Q: What does r2SCAN meta-GGA give for Fe2NiAu (space group P4/mmm)?
A: The energy above hull (E$_{hull}$) is 61 meV atom⁻¹, the cohesive energy is 4.35 eV/atom, the Fermi-level density of states is 0.43 per eV per atom, the unrenormalised electronic heat capacity coefficient is 4.04 mJ/(mol K²), the mass per unit volume is 11.7 g/cm³ and the heat of formation with spin-orbit effects included is -0.022 eV/atom.

Q: What does r2SCAN meta-GGA give for V$_3$W (space group Fm-3m)?
A: The energy above hull (E$_{hull}$) is 1 meV atom⁻¹, the cohesive energy is 5.54 eV/atom, the Fermi-level density of states is 1.20 per eV per atom, the unrenormalised electronic heat capacity coefficient is 11.32 mJ/(mol K²), the mass per unit volume is 9.98 g/cm³ and the heat of formation with spin-orbit effects included is -0.039 eV/atom.

Task: estimate the r2SCAN meta-GGA result for BaIr2Sn2 (space group I4/mmm).
Answer: energy above hull (E$_{hull}$) 27 meV atom⁻¹, cohesive energy 5.03 eV/atom, Fermi-level density of states 0.27 per eV per atom, unrenormalised electronic heat capacity coefficient 3.15 mJ/(mol K²), mass per unit volume 10.48 g/cm³ and heat of formation with spin-orbit effects included -0.452 eV/atom

Task: estimate the r2SCAN meta-GGA result for Ca2Pt4AgGe3 (space group P-4m2).
Answer: energy above hull (E$_{hull}$) 52 meV atom⁻¹, cohesive energy 4.88 eV/atom, Fermi-level density of states 0.49 per eV per atom, unrenormalised electronic heat capacity coefficient 11.7 mJ/(mol K²), mass per unit volume 10.35 g/cm³ and heat of formation with spin-orbit effects included -0.711 eV/atom

Q: What does r2SCAN meta-GGA give for BaNiAu$_{11}$ (space group C2/m)?
A: The energy above hull (E$_{hull}$) is 34 meV atom⁻¹, the cohesive energy is 3.61 eV/atom, the Fermi-level density of states is 0.32 per eV per atom, the unrenormalised electronic heat capacity coefficient is 9.8 mJ/(mol K²), the mass per unit volume is 15.77 g/cm³ and the heat of formation with spin-orbit effects included is -0.195 eV/atom.

Task: estimate the r2SCAN+rVV10 result for K4Ac3PaS8 (space group R-3m).
Answer: energy above hull (E$_{hull}$) 44 meV atom⁻¹, cohesive energy 4.97 eV/atom, Fermi-level density of states 0.27 per eV per atom, unrenormalised electronic heat capacity coefficient 10.1 mJ/(mol K²), mass per unit volume 4.65 g/cm³ and heat of formation with spin-orbit effects included -2.046 eV/atom

Q: What does r2SCAN meta-GGA give for Ca$_3$Mg$_4$Pd$_4$ (space group Immm)?
A: The energy above hull (E$_{hull}$) is 49 meV atom⁻¹, the cohesive energy is 3.25 eV/atom, the Fermi-level density of states is 0.40 per eV per atom, the unrenormalised electronic heat capacity coefficient is 10.2 mJ/(mol K²) and the mass per unit volume is 4.48 g/cm³.

Task: estimate the r2SCAN meta-GGA result for Ba$_3$AuZn$_3$ (space group C2/m).
Answer: energy above hull (E$_{hull}$) 50 meV atom⁻¹, cohesive energy 2.32 eV/atom, Fermi-level density of states 0.77 per eV per atom, unrenormalised electronic heat capacity coefficient 12.67 mJ/(mol K²), mass per unit volume 6.07 g/cm³ and heat of formation with spin-orbit effects included -0.337 eV/atom

Q: What does r2SCAN meta-GGA give for MoP (space group I4$_1$md)?
A: The energy above hull (E$_{hull}$) is 46 meV atom⁻¹, the cohesive energy is 5.17 eV/atom, the Fermi-level density of states is 0.59 per eV per atom, the unrenormalised electronic heat capacity coefficient is 2.80 mJ/(mol K²) and the mass per unit volume is 7.29 g/cm³.
As measured, MoP (P-6m2) has a Sommerfeld coefficient of 2.38 mJ/(mol K²) (from the heat capacity, on a single crystal) and a density of 7.34 g/cm³.

Q: What does r2SCAN meta-GGA give for LaPtAuIn (space group F-43m)?
A: The energy above hull (E$_{hull}$) is 127 meV atom⁻¹, the cohesive energy is 4.66 eV/atom, the Fermi-level density of states is 0.60 per eV per atom, the unrenormalised electronic heat capacity coefficient is 5.68 mJ/(mol K²), the mass per unit volume is 11.98 g/cm³ and the heat of formation with spin-orbit effects included is -0.772 eV/atom.

Task: estimate the r2SCAN meta-GGA result for NaTl (space group Cmcm).
Answer: energy above hull (E$_{hull}$) 48 meV atom⁻¹, cohesive energy 1.70 eV/atom, Fermi-level density of states 0.47 per eV per atom, unrenormalised electronic heat capacity coefficient 2.24 mJ/(mol K²), mass per unit volume 6.41 g/cm³ and heat of formation with spin-orbit effects included -0.158 eV/atom
Experimentally, NaTl (Fd-3m) has a formation enthalpy of -37.65 kJ/mol (quoted from Kubaschewski).

Task: estimate the r2SCAN meta-GGA result for BiPd$_2$O$_4$ (space group I4$_1$/a).
Answer: energy above hull (E$_{hull}$) 0.0 meV atom⁻¹, cohesive energy 3.98 eV/atom, Fermi-level density of states 0.56 per eV per atom, unrenormalised electronic heat capacity coefficient 9.17 mJ/(mol K²), mass per unit volume 9.27 g/cm³ and heat of formation with spin-orbit effects included -0.793 eV/atom

Task: estimate the r2SCAN meta-GGA result for LaPdPt$_2$Ga$_2$ (space group P-3m1).
Answer: energy above hull (E$_{hull}$) 0.0 meV atom⁻¹, cohesive energy 5.18 eV/atom, Fermi-level density of states 0.37 per eV per atom, unrenormalised electronic heat capacity coefficient 5.16 mJ/(mol K²), mass per unit volume 11.43 g/cm³ and heat of formation with spin-orbit effects included -0.983 eV/atom

Q: What does r2SCAN meta-GGA give for InHf$_3$N$_2$ (space group P6$_3$/mmc)?
A: The energy above hull (E$_{hull}$) is 27 meV atom⁻¹, the cohesive energy is 6.55 eV/atom, the Fermi-level density of states is 0.39 per eV per atom, the unrenormalised electronic heat capacity coefficient is 5.52 mJ/(mol K²), the mass per unit volume is 12.53 g/cm³ and the heat of formation with spin-orbit effects included is -1.369 eV/atom.

Q: What does r2SCAN meta-GGA give for Sr$_3$Pt$_4$Ga$_4$ (space group Immm)?
A: The energy above hull (E$_{hull}$) is 21 meV atom⁻¹, the cohesive energy is 4.49 eV/atom, the Fermi-level density of states is 0.50 per eV per atom, the unrenormalised electronic heat capacity coefficient is 13.0 mJ/(mol K²), the mass per unit volume is 8.97 g/cm³ and the heat of formation with spin-orbit effects included is -0.880 eV/atom.

Q: What does r2SCAN meta-GGA give for CrB-type LaGa (space group Cmcm)?
A: The energy above hull (E$_{hull}$) is 0.0 meV atom⁻¹, the cohesive energy is 4.08 eV/atom, the Fermi-level density of states is 0.65 per eV per atom, the unrenormalised electronic heat capacity coefficient is 3.06 mJ/(mol K²) and the mass per unit volume is 6.18 g/cm³.

Task: estimate the r2SCAN meta-GGA result for Y$_2$PSe (space group Pmmn).
Answer: energy above hull (E$_{hull}$) 10 meV atom⁻¹, cohesive energy 5.58 eV/atom, Fermi-level density of states 0.27 per eV per atom, unrenormalised electronic heat capacity coefficient 2.56 mJ/(mol K²) and mass per unit volume 5.09 g/cm³

Task: estimate the r2SCAN meta-GGA result for Ba$_2$MgIn$_3$ (space group Cm).
Answer: energy above hull (E$_{hull}$) 5 meV atom⁻¹, cohesive energy 2.71 eV/atom, Fermi-level density of states 0.46 per eV per atom, unrenormalised electronic heat capacity coefficient 6.54 mJ/(mol K²) and mass per unit volume 5.38 g/cm³

Task: estimate the r2SCAN meta-GGA result for Mg3Pd3AgZn2 (space group P-62m).
Answer: energy above hull (E$_{hull}$) 104 meV atom⁻¹, cohesive energy 3.01 eV/atom, Fermi-level density of states 0.31 per eV per atom, unrenormalised electronic heat capacity coefficient 6.57 mJ/(mol K²) and mass per unit volume 7.43 g/cm³

Q: What does r2SCAN meta-GGA give for Sc$_6$PtAs$_2$Se$_3$ (space group C2/m)?
A: The energy above hull (E$_{hull}$) is 52 meV atom⁻¹, the cohesive energy is 5.25 eV/atom, the Fermi-level density of states is 0.52 per eV per atom, the unrenormalised electronic heat capacity coefficient is 14.8 mJ/(mol K²), the mass per unit volume is 5.73 g/cm³ and the heat of formation with spin-orbit effects included is -1.652 eV/atom.

Q: What does r2SCAN meta-GGA give for La$_2$Pd$_2$Si$_3$ (space group Cmcm)?
A: The energy above hull (E$_{hull}$) is 98 meV atom⁻¹, the cohesive energy is 5.18 eV/atom, the Fermi-level density of states is 0.43 per eV per atom, the unrenormalised electronic heat capacity coefficient is 7.07 mJ/(mol K²) and the mass per unit volume is 6.76 g/cm³.

Q: What does r2SCAN meta-GGA give for ZrNb$_2$Ir (space group F-43m)?
A: The energy above hull (E$_{hull}$) is 108 meV atom⁻¹, the cohesive energy is 6.84 eV/atom, the Fermi-level density of states is 0.68 per eV per atom, the unrenormalised electronic heat capacity coefficient is 6.44 mJ/(mol K²), the mass per unit volume is 11.13 g/cm³ and the heat of formation with spin-orbit effects included is -0.429 eV/atom.

Task: estimate the r2SCAN meta-GGA result for Ti$_2$V$_3$Ru (space group R-3m).
Answer: energy above hull (E$_{hull}$) 32 meV atom⁻¹, cohesive energy 5.21 eV/atom, Fermi-level density of states 0.61 per eV per atom, unrenormalised electronic heat capacity coefficient 8.64 mJ/(mol K²) and mass per unit volume 6.56 g/cm³

Q: What does r2SCAN+rVV10 give for Y$_8$Pt$_3$Te$_4$Se (space group R-3m)?
A: The energy above hull (E$_{hull}$) is 52 meV atom⁻¹, the cohesive energy is 5.64 eV/atom, the Fermi-level density of states is 0.68 per eV per atom, the unrenormalised electronic heat capacity coefficient is 25.8 mJ/(mol K²), the mass per unit volume is 7.29 g/cm³ and the heat of formation with spin-orbit effects included is -1.518 eV/atom.

Q: What does r2SCAN meta-GGA give for PdAu3Zn2 (space group C2/m)?
A: The energy above hull (E$_{hull}$) is 60 meV atom⁻¹, the cohesive energy is 3.12 eV/atom, the Fermi-level density of states is 0.28 per eV per atom, the unrenormalised electronic heat capacity coefficient is 4.02 mJ/(mol K²), the mass per unit volume is 13.94 g/cm³ and the heat of formation with spin-orbit effects included is -0.244 eV/atom.

Q: What does r2SCAN meta-GGA give for Mg4Pd3 (space group R-3)?
A: The energy above hull (E$_{hull}$) is 19 meV atom⁻¹, the cohesive energy is 3.35 eV/atom, the Fermi-level density of states is 0.31 per eV per atom, the unrenormalised electronic heat capacity coefficient is 5.11 mJ/(mol K²) and the mass per unit volume is 6.04 g/cm³.

Q: What does r2SCAN meta-GGA give for BaNbTeO$_6$ (space group P-31c)?
A: The energy above hull (E$_{hull}$) is 130 meV atom⁻¹, the cohesive energy is 5.37 eV/atom, the Fermi-level density of states is 0.24 per eV per atom, the unrenormalised electronic heat capacity coefficient is 5.04 mJ/(mol K²), the mass per unit volume is 5.20 g/cm³ and the heat of formation with spin-orbit effects included is -2.276 eV/atom.

Q: What does r2SCAN meta-GGA give for Ti$_6$CoBi$_2$ (space group P-62m)?
A: The energy above hull (E$_{hull}$) is 35 meV atom⁻¹, the cohesive energy is 4.38 eV/atom, the Fermi-level density of states is 0.54 per eV per atom, the unrenormalised electronic heat capacity coefficient is 11.43 mJ/(mol K²), the mass per unit volume is 7.69 g/cm³ and the heat of formation with spin-orbit effects included is -0.202 eV/atom.

Task: estimate the r2SCAN meta-GGA result for La$_2$Pt$_7$Al$_{12}$ (space group P-6).
Answer: energy above hull (E$_{hull}$) 24 meV atom⁻¹, cohesive energy 5.40 eV/atom, Fermi-level density of states 0.24 per eV per atom, unrenormalised electronic heat capacity coefficient 11.6 mJ/(mol K²), mass per unit volume 9.03 g/cm³ and heat of formation with spin-orbit effects included -1.065 eV/atom

Task: estimate the r2SCAN meta-GGA result for MoCo$_2$Ir (space group Cmcm).
Answer: energy above hull (E$_{hull}$) 84 meV atom⁻¹, cohesive energy 5.64 eV/atom, Fermi-level density of states 0.50 per eV per atom, unrenormalised electronic heat capacity coefficient 4.68 mJ/(mol K²), mass per unit volume 13.38 g/cm³ and heat of formation with spin-orbit effects included -0.088 eV/atom

Q: What does r2SCAN meta-GGA give for BaAuSi$_3$ (space group I4mm)?
A: The energy above hull (E$_{hull}$) is 65 meV atom⁻¹, the cohesive energy is 4.28 eV/atom, the Fermi-level density of states is 0.23 per eV per atom, the unrenormalised electronic heat capacity coefficient is 2.75 mJ/(mol K²), the mass per unit volume is 6.74 g/cm³ and the heat of formation with spin-orbit effects included is -0.403 eV/atom.

Q: What does r2SCAN meta-GGA give for LaZn$_2$ (space group P6/mmm)?
A: The energy above hull (E$_{hull}$) is 28 meV atom⁻¹, the cohesive energy is 2.66 eV/atom, the Fermi-level density of states is 0.92 per eV per atom, the unrenormalised electronic heat capacity coefficient is 6.48 mJ/(mol K²) and the mass per unit volume is 6.53 g/cm³.